Computed values

Compound & Symmetry & Case & Method & Remark & Result & measured \\
\hline
Cd3Al2Se6 & R3 & - & r2SCAN & - & formation energy -0.86 eV per atom & - \\
SrRuRhP2 & I-4m2 & - & r2SCAN & metallic, and in good metals electrons carry most of the heat & electronic thermal conductivity by Wiedemann Franz at 300 K 25 W/(m K); bulk over shear modulus 2.10; longitudinal sound speed 5.08 km/s; transverse sound speed 2.74 km/s; mean sound speed 3.06 km/s; Debye temperature 344 K; minimum lattice thermal conductivity 0.84 W/(m K) & - \\
RbO4Br & Pnma & - & HSE06 & - & lattice constant a 9.464 Å; lattice constant b 6.210 Å; lattice constant c 7.854 Å; density 3.301 g/cm³; mean distance to the nearest neighbour 1.839 Å; shortest distance between two atoms 1.604 Å & density 3.68 g/cm³ (298 K) \\
Al0.25Ga0.75As0.0625Sb0.9375/In0.3125Ga0.6875As0.0625Sb0.9375 heterostructure on a (001) AlSb substrate & - & - & HSE06+SOC & - & electron barrier from the first layer into the second -0.281 eV; hole barrier from the first layer into the second -0.143 eV; computed first layer's gap 0.710 eV; computed second layer's gap 0.287 eV & - \\
BaYCuCoO5 & P4mm & calculated at 600 K & r2SCAN+U & - & median speed (heat carriers along the best direction) 2.5 km/s; median lifetime (heat carriers along the best direction) 1.8 ps & - \\
Rb2NiMnBr6 & Fm-3m & - & r2SCAN+U+rVV10 shifted to the HSE06 gap & - & refractive index at long wavelengths 1.96; electronic permittivity 3.83; refractive index at 589 nm 2.05; onset of direct absorption at 1 per μm 3.08 eV; computed onset above band gap 0.50 eV; onset of direct absorption at 10 per μm 3.16 eV & - \\
WBrCl3 & P-1 & - & r2SCAN+U+rVV10 & - & isochoric specific heat at 298 K 0.314 J/(g K) & - \\
K2Mg2AsBi & P4mm & - & PBEsol & - & formation energy -0.57 eV per atom & - \\
CaZn2Al3 & P6/mmm & - & r2SCAN & - & nearest neighbours (Zn–Al) 2.63 Å; nearest neighbours (Ca–Zn) 3.21 Å & - \\
Mg38TeSe31S6 & P-6 & - & r2SCAN & - & magnetic moment 0.00 μB per atom & - \\
CaSi2 & I41/amd & - & r2SCAN & - & colour CIELAB (L*) 72; colour CIELAB (a*) 10; colour CIELAB (b*) 4; colour CIELAB (C*) 11 & - \\
ZrAgAl & Cmcm & - & r2SCAN & - & states at the Fermi level 0.44 per eV per atom & - \\
K2S2 & P-62m & - & r2SCAN+rVV10 and r2SCAN & - & strongest Raman line 461 cm-1; strongest Raman line percent of area 48; strongest Raman line efficiency 140 ×10⁻⁹ per cm per sr; total Raman efficiency 300 ×10⁻⁹ per cm per sr; mean electronic permittivity 3.00 & - \\
YMg2Zn & Cmcm & - & r2SCAN & - & interband ε2 (0.5 eV) 60; interband ε2 (0.75 eV) 69; interband ε2 (1 eV) 53; interband ε2 (1.25 eV) 39; interband ε2 (1.5 eV) 35; interband ε2 (2 eV) 20 & - \\
Hf3Zr3NiSn2 & P-62m & - & r2SCAN & - & reflectance (450 nm) 43 %; reflectance (550 nm) 49 %; reflectance (633 nm) 52 %; reflectance (650 nm) 52 % & - \\
In2GaF6 & C2/m & - & r2SCAN & - & electrons per atom (filled shells, Ga 4p) 0.6; band centre from the Fermi level (filled shells, Ga 4p) -7.01 eV; electrons per atom (filled shells, F 2p) 5.5; band centre from the Fermi level (filled shells, F 2p) -5.71 eV & - \\
Au5Al & P-62m & - & LDA+SOC & - & density of states within about 0.2 eV of the Fermi level 0.307 states/eV per atom & - \\
Cs3NaGe4 & Pnma & - & HSE06 & - & magnetic moment 0.00 μB per atom & - \\
CdZn3S4 & P-43m & - & DD-r2SCANH with spin-orbit coupling & - & computed band gap 3.51 eV & Cd0.25Zn0.75S (alloy, P63mc): band gap 3.2 eV (film, optical absorption) \\
La3FeIn & P4mm & - & PBEsol & - & density of states within about 0.2 eV of the Fermi level 0.817 states/eV per atom & - \\
Mo3Mn3B8 & Pmm2 & - & r2SCAN & - & electrons per atom (filled shells, Mo 4d) 5.2; band centre from the Fermi level (filled shells, Mo 4d) -4.30 eV; electrons per atom (filled shells, Mn 3d) 5.7; band centre from the Fermi level (filled shells, Mn 3d) -2.88 eV; electrons per atom (filled shells, B 2p) 2.5; band centre from the Fermi level (filled shells, B 2p) -5.97 eV & - \\
hexagonal MoS2 (0001)/cubic ZnSe (110) interface & - & - & r2SCAN+rVV10 with HSE06 band edges & - & valence offset (film less substrate) 0.42 eV; conduction offset (film less substrate) -0.48 eV & - \\
Sr7Al13 & P-3m1 & - & r2SCAN & - & bulk modulus 47 GPa & - \\
Y3Ag & P4/mmm & - & r2SCAN & - & electrons per atom (filled shells, Y 4d) 2.1; band centre from the Fermi level (filled shells, Y 4d) -1.10 eV; electrons per atom (filled shells, Ag 4d) 9.7; band centre from the Fermi level (filled shells, Ag 4d) -5.19 eV & - \\